compound & space group & system & method & remark & result & observed \\
\hline
zircon-type HfSiO$_{4}$ & - & V$_{Hf}$ & DFT-r2SCAN & v_Hf(-4) may not be converged & transition level (-2/-4) above E$_{v}$ 1.22 eV & - \\
triclinic LaZr$_{9}$O$_{20}$ & No. 1 & - & DFT-r2SCAN & - & minimum zirconium–oxygen bond distance d$_{min}$ 2.03 angstrom; minimum lanthanum–oxygen bond distance d$_{min}$ 2.33 angstrom & - \\
rhombohedral BiFeO3 & R3c & - & PBEsol0 & - & calculated direct band gap 4.319 eV; maximum local spin moment 4.042 Bohr magnetons & ordered moment = 3.7 μB (perovskite, for Fe, neutron diffraction) \\
tetragonal LaMgCo$_{2}$Ge$_{2}$ & No. 99 & - & DFT-r2SCAN & - & absorptive part ε$_{2}$ of the interband dielectric function averaged from 800 to 2500 nm 22 & - \\
antifluorite potassium hexachloroplatinate & Fm-3m & - & r2SCAN and r2SCAN+rVV10 & has imaginary modes & maximum polar LO phonon wavenumber 349 1/cm & - \\
tetragonal CdCu$_{2}$I$_{4}$ & No. 121 & - & DFT-PBEsol & - & c$_{13}$ 15.88 GPa; c$_{33}$ 25.92 GPa; c$_{44}$ 12.36 GPa; Voigt-Reuss-Hill Poisson ratio ν$_{VRH}$ 0.297; v$_{L}$ (polycrystal) 2.483 km s⁻¹; transverse wave speed c$_{T}$ in a polycrystalline solid 1.335 km s⁻¹ & - \\
monoclinic La$_{2}$Mo$_{3}$O$_{12}$ & No. 15 & temp. 300 K & DFT-r2SCAN & - & third- to second-order force ratio F$_{3}$/F$_{2}$ in percent at classical thermal displacements 14; four-phonon percentage of the total scattering rate of heat-carrying phonons 15; coherences' conductivity κ$_{C}$ as a percentage of total lattice thermal conductivity 31 & - \\
monoclinic BaPbS$_{2}$ & No. 6 & - & DFT-r2SCAN & - & mass density 5.506 g/cc; avg. NN distance r$_{NN}$ 2.872 angstrom; lattice parameter a 4.491 angstrom; b lattice parameter 4.375 angstrom; c 6.273 angstrom; conventional unit cell angle β 91.04 ° & - \\
monoclinic Co$_{3}$PdTe$_{8}$ & No. 12 & - & r2SCAN+rVV10 & - & monolayer thickness t (top to bottom atomic plane) 2.96 angstrom; single-layer strain on separation from the parent crystal -4.7 %; bulk layer spacing d 5.45 angstrom; shortest interatomic distance between layers 3.40 angstrom & - \\
cubic Ba$_{2}$InTaO$_{6}$ & No. 225 & - & DFT-HSE06 & - & calculated minimum vertical gap between the valence and conduction bands 5.97 eV; mass density 7.77 g/cc; decomposition energy (negative if stable) -65 meV atom⁻¹ & - \\
tetragonal Cr$_{4}$FeAl$_{5}$ & No. 123 & - & MACE-MPA-0 (machine-learned potential) & - & mean atomic volume 13.6 Å³ per atom & - \\
tetragonal BaAuCdGe$_{2}$ & No. 119 & - & PET-OMat-S (machine-learned potential) & - & incompressibility 54 GPa & - \\
triclinic Li$_{3}$CuU$_{2}$S$_{6}$ & No. 2 & - & DFT-r2SCAN & - & magnitude of the U spin magnetic moment with spin-orbit coupling 1.77 Bohr magnetons; total spin magnetic moment with spin-orbit coupling 3.77 μB per formula unit & - \\
Ti6TaSn3 & P21/m & - & DFT-r2SCAN & - & minimum titanium–tin bond distance d$_{min}$ 2.77 angstrom; minimum titanium–tantalum bond distance d$_{min}$ 2.78 angstrom; nearest-neighbour spacing d(Ti–Ti) 2.82 angstrom & - \\
rhombohedral Sr$_{3}$WO$_{6}$ & No. 148 & vanadium replacing tungsten, under growth conditions most conducive to the defect, on the 3a site at (0, 0, 0) & r2SCAN with HSE06 band edges & further charges may be stable & energy of formation for net charge 0 with the electron chemical potential at the VBM 2.47 eV; energy of formation for net charge -1 with the electron chemical potential at the VBM 3.87 eV; energy of formation for net charge -2 with the electron chemical potential at the VBM 7.91 eV & - \\
rhombohedral AgInTe$_{2}$ & No. 160 & - & DFT-HSE06 & doubtful: it includes the strain energy of another functional's geometry & ΔE relative to I$\bar{4}$2d 70.40 meV atom⁻¹ & - \\
monoclinic IrPdSb & No. 11 & - & DFT-r2SCAN & - & CIE 1976 lightness 80; CIELAB red-green coordinate a* -3; b* (CIELAB color) 2; chroma C* 4 & - \\
tetragonal LaCu$_{2}$ZnGa & No. 119 & - & DFT-r2SCAN & - & spectral width of the hyperbolic regime 0.00 eV; absorptive part ε$_{2}$ of the interband dielectric function averaged from 800 to 2500 nm 48 & - \\
C18H20CdN6O8 & P-1 & - & r2SCAN+rVV10 & - & ΔH$_{f}$ -0.39 eV per atom & - \\
NbRuIrCo & Pmmm & +1.6% biaxial strain in the (001) plane & MACE-MPA-0 (machine-learned potential) & - & lowest ω$_{opt}$(Γ) (< 0 if imaginary) 99.54 1/cm & - \\
Ga2TeSe & P-6m2 & - & r2SCAN0 & - & calculated band gap 2.06 eV & GaTe0.5Se0.5 (alloy, monoclinic, C2/m): band gap = 1.8 eV (nanostructure, photoluminescence) \\
P63/mmc Ta2AlC(0001) on I-4 ZnGa2Se4(100), fit 2 & - & - & r2SCAN+rVV10 & this method failed a lab check: work of separation & interfacial work of separation 2.21 J m-2 & - \\
orthorhombic LiCaVO$_{4}$ & No. 63 & - & DFT-r2SCAN & - & mean atomic volume 12.7 Å³ per atom & - \\
Fm-3m Li2O(111) on F-43m CuI(111)A & - & - & r2SCAN+rVV10 with HSE06 band edges & - & valence band offset (Li$_{2}$O relative to CuI) -0.794 eV; conduction band offset (Li$_{2}$O relative to CuI) 3.32 eV & - \\